DFT results

| Formula | Space group | System | measured | Functional | Average volume per atom [Å3/atom] |
|---|---|---|---|---|---|
| Ti2CO | Fd-3m | - | - | r2SCAN | 10.0 |
| CaF2-type CoSi₂ | - | - | volume 12.87 Å³/atom (diffraction) | PBEsol | 12.5 |
| AgI₂Cl | Cmc2₁ | - | - | r2SCAN+rVV10 | 32.9 |
| rock-salt SrTe | Fm3̄m | - | - | MS2 | 37.5 |
| TaNCl₂ | Imm2 | - | - | r2SCAN+rVV10 | 20.7 |
| Au₂S | Pn3̄m | (001) biaxial strain, ε = -1% | unstrained Au2S (Pn-3m): volume 21.09 Å³/atom (diffraction) | MACE-MPA-0 (machine-learned potential) | 25.1 |
| FeB-type YCu | Pnma | - | - | r2SCAN | 21.5 |
| RbPS₃ | R3m | - | - | r2SCAN+rVV10 | 28.6 |
| Y₃Pt₄Al₄ | Immm | - | - | PBE | 19.2 |
| LiCN | P6₃mc | - | LiCN (Pnma): volume 17.69 Å³/atom (diffraction) | HSE06 | 14.4 |
| Ca2Sc2CAs2 | I4/mmm | - | - | r2SCAN | 21.0 |
| KF₅ | I4/mmm | - | - | vdW-DF3-opt2 | 14.6 |
| ZrRu₃B | Pm3̄m | - | - | r2SCAN | 13.8 |
| LaRe₂Si₂ | Imma | - | volume 18.08 Å³/atom (diffraction) | PBE | 18.6 |
| K₄PbO₄ | P1̄ | non-spin-polarized | K4PbO4 (P-1): volume 20.79 Å³/atom (diffraction) | PBE | 21.9 |
| Li3Mn2SnAs | P4/nmm | - | - | r2SCAN | 17.8 |
| SrAl₂Ge₂ | P3̄m1 | - | - | r2SCAN | 23.1 |
| Pb₂MoWO₈ | I4̄ | - | - | vdW-DF2 | 16.5 |
| LiEuAlF₆ | F4̄3m | - | - | r2SCAN | 12.1 |
| Sc₂Hf₅O₁₃ | C2/m | - | - | PBE | 14.1 |
| CsRuCl₆ | R3̄m | - | - | r2SCAN | 30.0 |
| Ba₅Nb₄O₁₅ | P3̄m1 | - | volume 14.28 Å³/atom (298 K, diffraction) | HSE06 | 14.3 |
| CuInAl₄S₈ | R3m | - | - | r2SCAN+rVV10 | 18.3 |
| NbW₃S₈ | Pmm2 | - | - | r2SCAN+rVV10 | 18.4 |
| Hg2SO4 | C2/c | - | Hg2SO4 (P2/c): volume 16.59 Å³/atom (295 K, diffraction) | r2SCAN+D4 | 17.4 |
| Nd2VO4(PO4) | Pc | - | - | r2SCAN | 12.8 |
| α-Zr | P6₃/mmc | - | volume 23.28 Å³/atom (diffraction) | r2SCAN | 23.5 |
| Be₂BCN | P6₃/mmc | - | - | HSE06 | 6.8 |
| α-KNO₃ | Pnma | - | volume 15.96 Å³/atom (298 K, diffraction) | PBE | 17.0 |
| CsGd(SO₄)₂ | R32 | - | - | r2SCAN | 17.1 |
| Cs₃Mn₅O₁₂ | Pm | - | - | r2SCAN+U | 19.3 |
| BaPdS₂ | Cmcm | - | - | PBE | 26.2 |